Within r2SCAN meta-GGA, La5Ru4P4O6 (I4/mmm) is found to have a theoretical bandgap energy of 0.00 eV. triclinic CuAgAl2C2O2Cl8 (P1) was studied in LC-ωPBE, where its theoretical bandgap energy equals 11.17 eV. monoclinic BiTeS (C2/m) was studied in HSE06 hybrid DFT, where its theoretical bandgap energy equals 0.00 eV. Within HSE06 hybrid DFT, trigonal Ba4Cr2NbS9 (P321) is found to have a theoretical bandgap energy of 1.35 eV. Within HSE06 hybrid DFT, Zn6S5Se (R3) is found to have a theoretical bandgap energy of 3.15 eV. Within HSE06 hybrid DFT, rhombohedral TlZn2AuO4 (R-3m) is found to have a theoretical bandgap energy of 0.50 eV. Within B3LYP, 9R-BaRuO3 (R-3m) is found to have a theoretical bandgap energy of 0.76 eV. trigonal Zr2Nb3CrN6 (P3m1) (in the ferromagnetic phase) was studied in DFT-LDA, where its theoretical bandgap energy equals 0.00 eV. Al2PAs (P-4m2) (-2% biaxial strain in the (110) plane) was studied in r2SCAN meta-GGA, where its theoretical bandgap energy equals 1.62 eV. Within B1WC, trigonal PbSn2Se2Te (P3m1) (remark: doubtful: the cell may not be fully relaxed) is found to have a theoretical bandgap energy of 0.39 eV. monoclinic Ga2Si2O7 (C2/m) was studied in HSE06 hybrid DFT, where its theoretical bandgap energy equals 5.74 eV. Within HSE06+D3, LuSbI6 (C2) is found to have a theoretical bandgap energy of 3.18 eV. Within HSE06 hybrid DFT, monoclinic C6H10Cl2Cu2N2O2 (C2/c) is found to have a theoretical bandgap energy of 4.24 eV. orthorhombic Na4SrCl6 (Cmcm) was studied in HSE06 hybrid DFT, where its theoretical bandgap energy equals 6.49 eV. B20 RuGe (P213) was studied in HSE06 hybrid DFT (remark: doubtful), where its theoretical bandgap energy equals 0.56 eV. As measured, RuGe (P213) has a band gap of 0.15 eV (B20 cubic, ceramic, electrical resistivity). orthorhombic TaVPt6 (Cmmm) ((001) biaxial strain, ε = +1.6%) was studied in HSE12s, where its theoretical bandgap energy equals 0.00 eV. monoclinic Co3Ti(PO4)4 (Pm) was studied in r2SCAN+U, where its theoretical bandgap energy equals 0.78 eV. Within HSE06 hybrid DFT, monoclinic TiCrP8 (C2) (remark: doubtful) is found to have a theoretical bandgap energy of 0.00 eV. TiRuPt (P63/mmc) was studied in r2SCAN meta-GGA, where its theoretical bandgap energy equals 0.00 eV. monoclinic TiTaMo (Cm) was studied in r2SCAN meta-GGA, where its theoretical bandgap energy equals 0.00 eV. Within HSE06 hybrid DFT, Ga8SbAs7 (F-43m) is found to have a theoretical bandgap energy of 0.91 eV. Within r2SCAN+D4, cubic rubidium borohydride (F-43m) is found to have a theoretical bandgap energy of 6.48 eV. monoclinic LiPdF5 (C2/c) was studied in r2SCAN meta-GGA, where its theoretical bandgap energy equals 0.77 eV. Within HSE06 hybrid DFT, Mg3ZnO4 (P-43m) is found to have a theoretical bandgap energy of 4.45 eV. rhombohedral RbK2Au3P2 (R-3m) was studied in HSE06 hybrid DFT, where its theoretical bandgap energy equals 1.66 eV. rhombohedral La8GeSe4S3 (R-3m) was studied in HSE06 hybrid DFT, where its theoretical bandgap energy equals 0.00 eV. Within HSE06 hybrid DFT, tetragonal BaMg2Cu2 (I4/mmm) (uniaxial [001] strain of +1.5%, laterally clamped) is found to have a theoretical bandgap energy of 0.00 eV. triclinic ordered Sn0.5Ge0.5SeTe (P1) was studied in evGW0@PBEsol, where its theoretical bandgap energy equals 0.94 eV. Within r2SCAN meta-GGA, hexagonal Mg6AgAl2 (P-62m) is found to have a theoretical bandgap energy of 0.00 eV. GaAl3N4 (Pm) was studied in DD-RSH-CAM with spin-orbit coupling, where its theoretical bandgap energy equals 5.69 eV. In the lab, Al0.75Ga0.25N (alloy, wurtzite, P63mc) shows a band gap of 5.25 eV (film, 300 K, deep-UV photoluminescence). Mg4SiTe6 (Cc) was studied in HSE06 hybrid DFT, where its theoretical bandgap energy equals 1.37 eV. Within evGW0, orthorhombic Ti3Sn2O10 (Cmm2) is found to have a theoretical bandgap energy of 3.97 eV.